Values from experiment

Q: What unit-cell volume has been measured for Tb3GaCoS7 (P63, 24 atoms per cell, 173 K, diffraction)?
A: 488.8 Å³.

Task: give the experimental result for Cr2N (ε-Cr2N, hcp Cr with ordered N, P-31m, 9 atoms per cell, N-rich phase boundary, superstructure cell).
Answer: unit-cell volume 89.59 Å³